Calculated properties

Formula, Symmetry, Theory, Result, experiment
KLiTe, "P4/nmm, #129", WC, volume 29.4 Å³ per atom, volume = 30.12 Å³/atom (diffraction)
Li4Pt4BeB, "P4/m, #83", DFT-r2SCAN, density 10.01 g/cm³; energy above competing phases 17 meV/atom; cohesive energy 4.54 eV/atom; states at Fermi level 0.10 per eV per atom, -